First-principles data

I4/mmm CaO2(001) on I4/mmm SrO2(001) | r2SCAN+rVV10 | work of separation 0.41 J/m² | shortest distance across 2.47 Å | interface dipole 0.08 eV
Y4Ir7Sn6 (Im-3m) | DFT-r2SCAN | interband ε2 (0.5 eV) 32 | interband ε2 (0.75 eV) 12 | interband ε2 (1 eV) 9.9 | interband ε2 (1.25 eV) 12 | interband ε2 (1.5 eV) 13 | interband ε2 (2 eV) 27
Ca₂Ga₃Ni₄Zn (P4̄m2, #115) | DFT-r2SCAN | field gradient Vzz (Ca) 0.70 ×10²¹ V/m² | field gradient's asymmetry (Ca) 0.29 | quadrupole coupling size (Ca) 0.686 MHz | highest NQR line (Ca) 0.146 MHz | field gradient Vzz (Zn) 1.73 ×10²¹ V/m² | field gradient's asymmetry (Zn) 0.00
tetragonal spinel CuMn₂O₄ (001), a half layer of Cu termination above 2 O | DFT-r2SCAN | mean surface energy 0.74 J/m² | mean tensile surface stress averaged over directions 3.1 N/m
ILi₂NiO₆ (R3, #146), neutral Li on the I site (Li_I), 40 atoms per supercell | PBEsol+DMFT | largest lasting moment of a d shell in the paramagnet 1.439 μB | largest instantaneous moment of a d shell 1.637 μB
Cs₂H₂SSe (P1̄, #2) | DFT-r2SCAN | longest distance from S to its first shell of neighbours 1.343 Å
Cd₄HgSe₂Te₃ (Imm2, #44) | DFT-r2SCAN (remark: without LO-TO splitting) | top optical phonon 173 cm-1
Zr3SiB5 (Cmcm) | DFT-r2SCAN | energy of formation -0.90 eV/atom
O₃SiZn (R3c, #161) | DFT-r2SCAN | volume 8.4 Å³/atom; vs expt.: O3SiZn (C2/c): volume 11.05 Å³/atom (diffraction)
FePdSn₂Ta₂ (I4̄2d, #122) | DFT-r2SCAN | field gradient Vzz (Ta) -7.23 ×10²¹ V/m² | field gradient's asymmetry (Ta) 0.73 | quadrupole coupling size (Ta) 554 MHz | highest NQR line (Ta) 112 MHz | field gradient Vzz (Fe) 0.82 ×10²¹ V/m² | field gradient's asymmetry (Fe) 0.00
pseudowollastonite-type O₃SiSr, -1.5% (010) biaxial strain, out-of-plane dimension fixed | MACE-MPA-0 (machine-learned potential) | energy relative to the unstrained cell 4.115 meV/atom | mean in-plane stress, positive in tension -2.936 GPa
amorphous Ga₄₀O₆₀, Sb on the Ga site (Sb_Ga), mean over sites, Fermi level at the valence band's top, against rhombohedral Sb and α-Ga | DFT-r2SCAN (remark: the same calculation in HSE06 failed its lab check; a learned potential made the glass) | formation energy (charge +2) -0.69 eV | formation energy (charge +1) 1.37 eV | formation energy (charge 0) 2.79 eV | formation energy (charge -1) 6.65 eV
YPdZn4 (Cmcm) | DFT-r2SCAN | permittivity at 633 nm (ε1) -15 | permittivity at 633 nm (ε2) 14
CrCuTe₄ (P2/m, #10), +3% (100) biaxial strain, out-of-plane dimension fixed | DFT-r2SCAN | lowest optical phonon at the zone centre (negative if imaginary) 48.37 cm⁻¹
CuGeSr₂ (R3m, #160) | DFT-r2SCAN | phonon-limited resistivity at 300 K 47.9 μΩ cm
Be2ZnSSe2 (Cmc21) | DFT-HSE06 | calculated smallest direct gap 4.433 eV
CoNi₂PtSi₄ (I4mm, #107), -2.4% (001) biaxial strain | DFT-PBEsol | density of states within about 0.2 eV of the Fermi level 0.338 states/eV per atom | energy relative to the unstrained cell 13.84 meV/atom | mean in-plane stress, positive in tension -8.118 GPa
MoN₂Ti (101̄1) (P6₃/mmc, #194) | DFT-r2SCAN | surface energy 1.79 J/m2
Cr₄InMgSe₈ (F4̄3m, #216) | DFT-r2SCAN (remark: without LO-TO splitting) | top optical phonon 276 cm-1
MoPt₂ (Immm, #71), +0.8% (100) biaxial strain | MEAM (force field) | volume 15.0 Å³/atom; vs expt.: unstrained MoPt2 (Immm): volume 15.06 Å³/atom (diffraction)
LuNi7O12 (Im-3) | r2SCAN+U | mean Bader charge (Lu) 2.27 e | mean Bader charge (Ni) 1.47 e | mean Bader charge (O) -1.05 e
CuScTiS4 (Imma), electrons | r2SCAN with spin–orbit coupling (remark: The undoped crystal's own electrons and holes change the coefficient by 10 μV/K or more up to 10²⁰ per cm³ at 300 K, up to 10²⁰ at 600 K and up to 10²¹ at 900 K, and the second set's often at heavier doping and lower temperature too. Those values, of which some even have their sign reversed, hang on the overlap, and on giving electrons and holes the same relaxation time. r2SCAN can close a real gap. HSE06 gives these bands a gap of 0.34 eV) | highest power factor over relaxation time (with a coefficient of at least 100 microvolt per K, 600 K) 18 ×10¹⁰ W/(m K² s)
Cd₂HgMgSe₄ (I4̄2m, #121) | OFR2 | calculated smallest direct gap 0.862 eV
Ga₂Te₅ (I4/m, #87), Sc on the Te site (Sc_Te) (3-fold site), 1 in every 20 substituted | DFT (LDA) | net spin moment of the cell 0.987 μB | largest spin moment on one atom 0.189 μB